Computed values

1. ScVN2 [P63/mmc]: r²SCAN cell volume per atom 9.7 A^3/atom
2. rhombohedral Ga3Al2PAs4 [R3m, no. 160]: r²SCAN cell volume per atom 22.3 A^3/atom
3. orthorhombic CuAl3 [Cmcm, no. 63]: r²SCAN cell volume per atom 15.8 A^3/atom
4. orthorhombic Ag2MnGeSe4 [Pmn21, no. 31]: r2SCAN+rVV10 cell volume per atom 25.0 A^3/atom
5. orthorhombic VRe [Imma, no. 74]: GGA-PBEsol cell volume per atom 13.6 A^3/atom
6. orthorhombic La3Ni2Si2 [Immm, no. 71]: r²SCAN cell volume per atom 23.1 A^3/atom
7. trigonal Cs3BaPb2Po(CO3)2F3 [P3m1, no. 156]: r²SCAN cell volume per atom 22.3 A^3/atom
8. α-zirconium [P63/mmc, no. 194]: PET-MAD-S 1.6 (machine-learned potential) cell volume per atom 23.6 A^3/atom; vs observed: volume = 23.28 Å³/atom (diffraction)
9. CeRhGa [Pnma]: r²SCAN cell volume per atom 19.9 A^3/atom
10. cubic HfFeIrTl [F-43m, no. 216]: LDA cell volume per atom 15.7 A^3/atom
11. AuPClF3 [Pnma]: r2SCAN+rVV10 cell volume per atom 17.9 A^3/atom; vs observed: volume = 19.26 Å³/atom (diffraction)
12. KNa3Nb2SbAsO12 [C2/m]: r²SCAN cell volume per atom 13.3 A^3/atom
13. triclinic Sn5O2(PO4)2 [P-1, no. 2]: r²SCAN cell volume per atom 17.5 A^3/atom
14. hexagonal LaNdH2I4 [P-6m2, no. 187]: r2SCAN+rVV10 cell volume per atom 29.2 A^3/atom
15. rhombohedral dimolybdenum nitride [R-3m, no. 166]: HSE06 cell volume per atom 11.7 A^3/atom; vs observed: Mo2N (I41/amd): volume = 11.76 Å³/atom (diffraction)
16. VSnS3Se [P3m1]: SCAN+rVV10 cell volume per atom 21.4 A^3/atom
17. TiRuAl2 [F-43m]: SCAN cell volume per atom 14.3 A^3/atom
18. monoclinic Ba3AuZn [P21/m, no. 11]: r²SCAN cell volume per atom 42.3 A^3/atom
19. orthorhombic In2Ga4PAs5 [Pmm2, no. 25], -1.2% uniaxial strain along [001]: HSE06 cell volume per atom 24.1 A^3/atom
20. tetragonal BaSrAu3Al4As [P-4m2, no. 115], 2 + 2 superlattice: PET-OMat-S (machine-learned potential) cell volume per atom 22.4 A^3/atom
21. Heusler HfPd2In: rVV10 cell volume per atom 18.3 A^3/atom
22. orthorhombic RaGd2CoO5 [Immm, no. 71]: r2SCAN+U cell volume per atom 14.5 A^3/atom
23. hafnium indium carbide MAX phase [P63/mmc, no. 194]: SCAN cell volume per atom 17.3 A^3/atom
24. Laves phase CsBi2 [Fd-3m, no. 227]: B3LYP cell volume per atom 41.8 A^3/atom